r2SCAN+rVV10 predicts that rhombohedral cesium germanium chloride (CsGeCl3) (space group R3m) has a vibrational entropy (50 K) of 54.0 J/(mol K), a vibrational entropy (100 K) of 111.5 J/(mol K), a vibrational entropy (200 K) of 186.0 J/(mol K), a vibrational entropy (298 K) of 233.5 J/(mol K), a vibrational entropy (600 K) of 319.0 J/(mol K) and a vibrational entropy (1000 K) of 382.5 J/(mol K).
DFT-r2SCAN gives Pb-substituted Ni5Al3 (4 of 9 Al sites) (remark: it fails the test of stability) a volume change on forming from the elements of -9.98 %, a heat of formation of -0.1650 eV/atom and an energy above competing phases of 0.1886 eV/atom.
PBEsol+DMFT predicts that NiCo2Rh (space group I4/mmm) has an electronic heat capacity coefficient γ of 42.28 mJ/(mol K²).
DFT-r2SCAN gives CrLaSe3 (space group Pnma) a vibrational entropy (50 K) of 18.5 J/(mol K), a vibrational entropy (100 K) of 62.5 J/(mol K), a vibrational entropy (200 K) of 132.5 J/(mol K), a vibrational entropy (298 K) of 179.0 J/(mol K), a vibrational entropy (600 K) of 264.0 J/(mol K) and a vibrational entropy (1000 K) of 327.0 J/(mol K).
r2SCAN+U gives RhCoBaO6 (space group P1) a vibrational entropy (50 K) of 18.0 J/(mol K), a vibrational entropy (100 K) of 52.2 J/(mol K), a vibrational entropy (200 K) of 121.5 J/(mol K), a vibrational entropy (298 K) of 181.8 J/(mol K), a vibrational entropy (600 K) of 315.0 J/(mol K) and a vibrational entropy (1000 K) of 424.8 J/(mol K).
r2SCAN+U predicts that SnMnBiO6 (space group Pc) has an energy above hull of 108 meV/atom, a states at Fermi level of 0.012 per eV per atom, an unenhanced Sommerfeld coefficient of 0.27 mJ/(mol K²), a density of 7.30 g/cm³ and a formation energy with spin-orbit coupling of -1.523 eV/atom.
DFT-r2SCAN predicts that YCoGa (space group C2/m) has an energy above hull of 94 meV/atom, a cohesive energy of 4.31 eV/atom, a states at Fermi level of 0.59 per eV per atom, an unenhanced Sommerfeld coefficient of 4.20 mJ/(mol K²) and a density of 6.41 g/cm³.
DFT-r2SCAN predicts that NiSr2Ge3 (space group Pmm2) has an energy above hull of 22 meV/atom, a cohesive energy of 3.91 eV/atom, a states at Fermi level of 0.39 per eV per atom, an unenhanced Sommerfeld coefficient of 5.52 mJ/(mol K²) and a density of 5.30 g/cm³.
PBEsol+DMFT gives Pd4PtMg(100) surface (space group Cmmm) (film thickness 3.9 Å) an electronic heat capacity coefficient γ of 10.998 mJ/(mol K²).
DFT-r2SCAN gives sternbergite (Fe2AgS3) an isochoric heat capacity (50 K) of 42.6 J/(mol K), an isochoric heat capacity (100 K) of 81.0 J/(mol K), an isochoric heat capacity (200 K) of 121.2 J/(mol K), an isochoric heat capacity (298 K) of 135.0 J/(mol K), an isochoric heat capacity (600 K) of 145.8 J/(mol K) and an isochoric heat capacity (1000 K) of 148.2 J/(mol K).
r2SCAN+U predicts that Ni5(SeO3)4Br2 (space group P-1) has an isochoric heat capacity (50 K) of 94 J/(mol K), an isochoric heat capacity (100 K) of 223 J/(mol K), an isochoric heat capacity (200 K) of 370 J/(mol K), an isochoric heat capacity (298 K) of 446 J/(mol K), an isochoric heat capacity (600 K) of 531 J/(mol K) and an isochoric heat capacity (1000 K) of 557 J/(mol K).
DFT-r2SCAN gives Sr5BaO6 (space group C2/m) a vibrational entropy (50 K) of 26 J/(mol K), a vibrational entropy (100 K) of 102 J/(mol K), a vibrational entropy (200 K) of 244 J/(mol K), a vibrational entropy (298 K) of 347 J/(mol K), a vibrational entropy (600 K) of 545 J/(mol K) and a vibrational entropy (1000 K) of 695 J/(mol K).
DFT-r2SCAN gives Ag2Ca (space group Imma) an energy above hull of 0.0 meV/atom, a cohesive energy of 2.89 eV/atom, a states at Fermi level of 0.36 per eV per atom, an unenhanced Sommerfeld coefficient of 2.52 mJ/(mol K²) and a density of 6.15 g/cm³.
r2SCAN, harmonic gives Ag3PO4 (silver phosphate) (space group P-3m1) a ratio of the lowest phonon gap's upper edge to its lower (1 if there is no gap) by r2SCAN of 1.05, a zero-point energy by r2SCAN of 63.8 meV per atom and a vibrational entropy at 298 K by r2SCAN of 230.4 J/(mol K). Measurements on Ag3PO4 (cubic, P-43n) find a standard entropy of 258 J/(mol K) (298 K).
DFT-r2SCAN predicts that PdZn3 (space group I4/mmm) has an energy above hull of 19 meV/atom, a cohesive energy of 2.49 eV/atom, a states at Fermi level of 0.27 per eV per atom, an unenhanced Sommerfeld coefficient of 2.56 mJ/(mol K²) and a density of 9.07 g/cm³.
r2SCAN+rVV10 predicts that a-(Ta2O5)0.586(Al2O3)0.138(ZrO2)0.276 (remark: a learned potential made the glass) has a vibrational entropy at 300 K of 2.29 k_B per atom and a zero-point energy of 74.2 meV/atom.
r2SCAN+rVV10 gives KCuZrTe2Se (space group Cmcm) an energy above hull of 5 meV/atom, a cohesive energy of 4.19 eV/atom, a states at Fermi level of 0.02 per eV per atom, an unenhanced Sommerfeld coefficient of 0.30 mJ/(mol K²), a density of 5.47 g/cm³ and a formation energy with spin-orbit coupling of -1.061 eV/atom.
DFT-r2SCAN gives Co62Si10B28 metallic glass (remark: a learned potential made the glass) a vibrational entropy at 300 K of 2.62 k_B per atom and a zero-point energy of 57.0 meV/atom.
DFT-r2SCAN predicts that TiSc4N5 (space group I4/mmm) has an isochoric heat capacity (50 K) of 9 J/(mol K), an isochoric heat capacity (100 K) of 51 J/(mol K), an isochoric heat capacity (200 K) of 138 J/(mol K), an isochoric heat capacity (298 K) of 186 J/(mol K), an isochoric heat capacity (600 K) of 231 J/(mol K) and an isochoric heat capacity (1000 K) of 242 J/(mol K).
DFT-r2SCAN gives CrTa3 (space group P4/mmm) a lowest optical phonon at the zone centre (negative if imaginary) of 118.6 cm⁻¹, a heat capacity at constant pressure at 300 K of 100.24 J/(mol K) and an entropy at 298.15 K of 149.24 J/(mol K).
DFT-r2SCAN predicts that Al2CrHf6 (space group P-62m) has an energy above hull of 57 meV/atom, a cohesive energy of 5.60 eV/atom, a states at Fermi level of 0.75 per eV per atom, an unenhanced Sommerfeld coefficient of 15.93 mJ/(mol K²), a density of 10.85 g/cm³ and a formation energy with spin-orbit coupling of -0.178 eV/atom.
r2SCAN+rVV10 gives amorphous Ga8Te80S12 (remark: a learned potential made the glass; the alloy has partly unmixed) a vibrational entropy at 300 K of 5.77 k_B per atom and a zero-point energy of 20.6 meV/atom.
DFT-r2SCAN predicts that Sn2Ag2Y (space group I4/mmm) has an energy above hull of 92 meV/atom, a cohesive energy of 3.58 eV/atom, a states at Fermi level of 0.23 per eV per atom, an unenhanced Sommerfeld coefficient of 2.70 mJ/(mol K²), a density of 7.71 g/cm³ and a formation energy with spin-orbit coupling of -0.309 eV/atom.
PBEsol+DMFT predicts that Mo2VSn2Se10 (space group P-3m1) (at the lattice parameters of Sn2VMo2S10) has an electronic heat capacity coefficient γ of 27.78 mJ/(mol K²).
DFT-r2SCAN gives Al2GaSb3 (space group Imm2) a lowest optical phonon at the zone centre (negative if imaginary) of 61.60 cm⁻¹, a mean linear thermal expansion coefficient at 300 K of 5.312 10⁻⁶/K, a mean Grüneisen parameter at 300 K of 0.673, a heat capacity at constant pressure at 300 K of 138.78 J/(mol K) and an entropy at 298.15 K of 204.54 J/(mol K).
r2SCAN, quasi-harmonic to first order, at constant pressure, with the electrons' part, if any predicts that eta′-Sn5Cu6 has a heat capacity at constant pressure at 300 K by r2SCAN of 277 J/(mol K). As measured, Sn5Cu6 (C2/c) has a heat capacity of 278.9 J/(mol K) (polycrystal, 295 K, differential scanning calorimetry).
PET-MAD, harmonic, on a structure that the potential relaxed and DFT didn't gives Al3NiSiN5 (space group P-42m) a ratio of the lowest phonon gap's upper edge to its lower (1 if there is no gap) by a learned potential of 1, a zero-point energy by a learned potential of 98.1 meV per atom and a vibrational entropy at 298 K by a learned potential of 107 J/(mol K).
a learned potential, harmonic, on a structure that the potential relaxed and DFT didn't gives monoclinic V6C5 (space group C2/m) (element: V) a ratio of the lowest phonon gap's upper edge to its lower (1 if there is no gap) by a learned potential of 1.43, a zero-point energy by a learned potential of 85.7 meV per atom, a vibrational entropy at 298 K by a learned potential of 141 J/(mol K), a mean frequency of V's vibrations by a learned potential of 304 cm⁻¹ and a root-mean-square displacement of V along one axis at 298 K by a learned potential of 0.049 Å.
DFT-r2SCAN gives Al6AuCa (space group P4/mmm) an energy above hull of 18 meV/atom, a cohesive energy of 3.70 eV/atom, a states at Fermi level of 0.15 per eV per atom, an unenhanced Sommerfeld coefficient of 2.88 mJ/(mol K²), a density of 4.19 g/cm³ and a formation energy with spin-orbit coupling of -0.338 eV/atom.
PBEsol+DMFT predicts that V2Nb4CN (space group P-3m1) has an electronic heat capacity coefficient γ of 52.600 mJ/(mol K²).
DFT-r2SCAN gives AlAu2Ca8 (space group C2/m) an energy above hull of 62 meV/atom, a cohesive energy of 2.83 eV/atom, a states at Fermi level of 0.58 per eV per atom, an unenhanced Sommerfeld coefficient of 15.1 mJ/(mol K²), a density of 3.50 g/cm³ and a formation energy with spin-orbit coupling of -0.375 eV/atom.
DFT-r2SCAN predicts that Mo2Nb3 (space group I4/mmm) has an energy above hull of 0.0 meV/atom, a cohesive energy of 6.23 eV/atom, a states at Fermi level of 0.63 per eV per atom, an unenhanced Sommerfeld coefficient of 7.40 mJ/(mol K²) and a density of 9.23 g/cm³. Experimentally, Nb0.6Mo0.4 (alloy, bcc, Im-3m) has a Sommerfeld coefficient of 2.87 mJ/(mol K²).